Simulation summary

Q: What does r2SCAN with HSE06 band edges give for Tb_Cd in ordered Cd0.25Zn0.75O (Pmn21, orthorhombic) (growth conditions most conducive to defect formation) (remark: further charges may be stable)?
A: The formation energy with Fermi level in mid gap is -0.64 eV.

Q: What does r2SCAN give for Zn3Ni2Sc2 (C2/m, monoclinic)?
A: The interband ε2 (3 eV) is 12 and the interband ε2 (5 eV) is 7.3.

Q: What does r2SCAN+rVV10 give for PtSrSb2 (Cmcm, orthorhombic)?
A: The interband ε2 (3 eV) is 9.7 and the interband ε2 (5 eV) is 7.6.

Task: estimate the SG4 result for XeCl2 (I4/mmm, tetragonal) (remark: doubtful).
Answer: mean electron mass 1.43 m_e

Task: estimate the HSE06 result for ordered PdIn0.5Ga0.5 (P4/mmm, tetragonal).
Answer: elastic constant C13 117.1 GPa, elastic constant C33 173.3 GPa, elastic constant C44 52.15 GPa, Poisson's ratio (Hill average) 0.369, longitudinal speed of sound in a polycrystal 4.285 km/s and transverse speed of sound in a polycrystal 1.954 km/s

Task: estimate the r2SCAN+rVV10 result for a-(Ta2O5)0.626(SiO2)0.374 (remark: a learned potential made the glass).
Answer: electronic dielectric constant 3.81 and static dielectric constant 15.5

Task: estimate the r2SCAN with HSE06 band edges result for Co on Zn's site in ZnTaO3F (P-1) (in the growth that favours it most) (remark: further charges may be stable).
Answer: formation energy with Fermi level in mid gap 0.25 eV

Q: What does PBEsol give for the (001) face of Ag2W3 (C2/m, monoclinic) (7.9 Å slab) (remark: doubtful: the cells may differ in a second way, such as a distortion that only some of them made, so their differences needn't come from the stated change)?
A: The surface energy is 2.60 J/m2.

Task: estimate the r2SCAN result for MgScO(BO3) (Pnma).
Answer: theoretical band gap 5.10 eV

Measurements on ZnBaSi (P63/mmc) find a volume of 26.90 Å³/atom (diffraction).
Q: What does r2SCAN+D3(BJ)-ATM give for ZnBaSi (P63/mmc, hexagonal)?
A: The volume is 26.5 Å³/atom.

Q: What does r2SCAN give for Ba4Rh3O10 (P21/c)?
A: The elastic constant (C44) is 43.3 GPa, the elastic constant (C55) is 41.1 GPa, the elastic constant (C66) is 47.4 GPa, the elastic constant (C15) is -1.3 GPa, the elastic constant (C25) is 6.4 GPa and the elastic constant (C35) is -2.5 GPa.

Task: estimate the r2SCAN result for Ru4Nb4CN3 (I4mm, tetragonal).
Answer: density 9.538 g/cm³, mean distance to the nearest neighbour 2.089 Å, lattice constant a 4.297 Å, lattice constant c 15.65 Å, mean distance from N to its 6 nearest neighbours 2.164 Å and mean distance from C to its 6 nearest neighbours 2.154 Å

Task: estimate the r2SCAN result for MgCa2SbO6 (P21/c, monoclinic).
Answer: rms displacement at 298 K (Sb, a) 0.064 Å, rms displacement at 298 K (Sb, b) 0.066 Å, rms displacement at 298 K (Sb, c) 0.068 Å, rms displacement at 298 K (O, a) 0.089 Å, rms displacement at 298 K (O, b) 0.090 Å and rms displacement at 298 K (O, c) 0.095 Å

Task: estimate the r2SCAN result for Pt4PdCr (Pmmm, orthorhombic).
Answer: states at the Fermi level per eV per atom of its element (Cr 3d) 1.05, states at the Fermi level per eV per atom of its element (Pd 4d) 1.44 and states at the Fermi level per eV per atom of its element (Pt 5d) 1.18

Q: What does HSE06 give for the Ca_Al–Cu_i pair in alpha-Al2O3 (R-3c, rhombohedral)?
A: The transition level above valence band (+2/+1) is 1.18 eV, the transition level below conduction band (+2/+1) is 6.93 eV, the transition level above valence band (+1/0) is 3.11 eV and the transition level below conduction band (+1/0) is 5.00 eV.

Task: estimate the r2SCAN+rVV10 with HSE06 band edges result for PbTe (111) grown on AlP (111)A, fit 2.
Answer: valence offset (film less substrate) 0.910 eV and conduction offset (film less substrate) -0.970 eV

In experiments on MoZnO4 (P-1), the formation enthalpy is -1139.7 kJ/mol.
Q: What does revPBE+D3 give for MoZnO4 (P-1, triclinic) (remark: D3 may have made this false)?
A: The energy of formation is -1.70 eV/atom.

Q: What does r2SCAN give for the Mössbauer signal from 119Sn nuclei in SnRh2Ba (P63/mmc, hexagonal)?
A: The isomer shift against CaSnO3 or SnO2 (Sn) is 1.66 mm/s, the quadrupole splitting (Sn) is -1.62 mm/s, the field gradient Vzz (Sn) is 19.6 ×10²¹ V/m² and the field gradient's asymmetry (Sn) is 0.00.

Q: What does r2SCAN+rVV10 with HSE06 band edges give for Fm-3m NaI(100) on F-43m InSb(110)?
A: The valence offset (film less substrate) is -2.10 eV and the conduction offset (film less substrate) is 2.28 eV.

Q: What does r2SCAN+rVV10 give for Ca2SrSb2 (P-3m1, trigonal)?
A: The gap slope with pressure is -63.8 meV/GPa, the theoretical gap slope with log volume is 2.10 eV, the theoretical least direct gap slope with log volume is -0.20 eV and the hydrostatic bulk modulus is 32.9 GPa.

Task: estimate the PET-OMAD-S (machine-learned potential) result for Ta2SiC (P63/mmc).
Answer: shear modulus (Hill average) 103.8 GPa, Young's modulus (Hill average) 267.8 GPa, elastic constant C11 293.9 GPa, elastic constant C12 136.4 GPa, elastic constant C13 187.8 GPa and elastic constant C33 320.3 GPa

Q: What does r2SCAN give for CuPtPdFe (I-4m2, tetragonal)?
A: The shear modulus is 75.8 GPa, the Young's modulus is 202 GPa, the Poisson ratio is 0.33, the density is 12.9 g/cm³, the hydrostatic bulk modulus is 201 GPa and the universal anisotropy index is 1.3.

Q: What does r2SCAN give for RuRhF6 (P312, trigonal)?
A: The net moment is 0.00 μB/atom.

Task: estimate the the RPA on the spins' coupling (on r2SCAN+U's orbitals) result for SrMoF6 (C2/m) (remark: too small to rank the orders).
Answer: lead of parallel spins by the RPA 0.0 meV per magnetic atom

Task: estimate the PBEsol result for ZnMg2O3 (P-6m2, hexagonal) (biaxially strained by +1% in the (0001) plane).
Answer: lowest optical phonon at the zone centre (negative if imaginary) 105.1 cm⁻¹, mean lattice thermal conductivity at 300 K 24.33 W/(m K), lattice thermal conductivity across the c axis at 300 K 22.36 W/(m K), lattice thermal conductivity along the c axis at 300 K 28.26 W/(m K) and mean lattice thermal conductivity at 300 K with a single isotope of each element 25.03 W/(m K)

Q: What does r2SCAN give for Pd2Au3Bi2 (P-1) (remark: metallic, and in good metals electrons carry most of the heat)?
A: The bulk over shear modulus is 5.38, the longitudinal sound speed is 2.89 km/s, the transverse sound speed is 1.12 km/s, the mean sound speed is 1.27 km/s, the Debye temperature is 138 K and the minimum lattice thermal conductivity is 0.38 W/(m K).

Q: What does r2SCAN shifted to the HSE06 gap give for V2MgCu2O8 (P21/c, monoclinic)?
A: The refractive index at 589 nm (at 14° from c) is 2.11, the refractive index at 589 nm (along b) is 2.16 and the refractive index at 589 nm (at 14° from a) is 2.19.

Task: estimate the r2SCAN result for RuVHf2 (P4/mmm, tetragonal) (remark: not the ground state).
Answer: density of states within about 0.2 eV of the Fermi level 0.527 states/eV per atom, mean Fermi velocity 3.117 10⁵ m/s, spin polarisation near the Fermi level -61.24 %, shear modulus (Hill average) 82.32 GPa, Young's modulus (Hill average) 210.3 GPa and elastic constant C11 299.5 GPa

Task: estimate the HSE06 result for Ga on Mg's site next to interstitial H in MgO (Fm-3m).
Answer: metastable transition level above valence band (+2/+1) 4.61 eV, metastable transition level below conduction band (+2/+1) 1.93 eV, metastable transition level above valence band (+1/0) 3.63 eV, metastable transition level below conduction band (+1/0) 2.92 eV, metastable transition level above valence band (0/-1) 6.48 eV and metastable transition level below conduction band (0/-1) 0.06 eV

Task: estimate the r2SCAN+rVV10 with HSE06 band edges result for P-3m1 NiTe2(0001) on P-1 HfZrO4(101) [baddeleyite (-101)] (remark: this method failed a lab check: a barrier's change between two metals on one substrate).
Answer: electron barrier 2.55 eV and hole barrier 2.81 eV

Task: estimate the PBEsol result for Li6KAsO6 (R-3m, rhombohedral).
Answer: volume 9.3 Å³/atom

Task: estimate the r2SCAN result for Ga4Cu9Sr (I4/mcm, tetragonal).
Answer: nearest neighbours (Cu–Cu) 2.48 Å, nearest neighbours (Cu–Ga) 2.48 Å and nearest neighbours (Sr–Ga) 3.39 Å